Computed values

According to r2SCAN, NbIrAg$_{2}$S$_{4}$ (space group R3m) has a net magnetization of 0.00 Bohr magnetons per atom.
According to r2SCAN, CsRh3S6 (space group P-31m) (remark: the magnetic order is undecided) has a maximum local magnetic moment of 0.27 Bohr magnetons, a net magnetization of 0.00 T, a magnitude of the spin polarisation P at the Fermi energy of 0.0 % and an energy of the lowest non-ferromagnetic order relative to the ferromagnetic state of -1 meV per magnetic atom.
According to HSEsol, BaGe$_{2}$S$_{5}$ (space group P31m) has a computed energy band gap of 2.47 eV.
When CsGeI3 (R3m) is measured, the band gap is 1.6 eV. According to HSE06, cubic perovskite cesium germanium triiodide has a computed energy band gap of 0.71 eV.
In the lab, WS2 (R3m) at ambient pressure shows a volume of 17.74 Å³/atom (diffraction). At the PBE+D3(BJ) level, rhombohedral tungsten disulphide (under 1.5 GPa) shows a volume of 16.9 A^3/atom.
According to PBEsol, Tl2Ba2W3O12 (space group P1) has a mass per unit volume of 6.01 g/cm³.
Experiment gives TcO2 (P21/c) a density of 6.9 g/cm³. According to r2SCAN, TcO2 (space group P21/c) (no spin) has a mass per unit volume of 6.83 g/cm³, a cohesive energy of 5.61 eV/atom and a DOS at the Fermi level of 0.514 per eV per atom.
At the r2SCAN level, a neutral Se vacancy (3-fold site) in Nb4VSe8 (space group P63/mmc) (26-atom cell) shows a density of states within about 0.4 eV of the Fermi energy of 0.333 states/eV per atom, a spin polarization P close to the Fermi level of 10.75 %, a cell spin magnetic moment of 4.791 Bohr magnetons and a highest spin moment of any atom of 1.855 Bohr magnetons.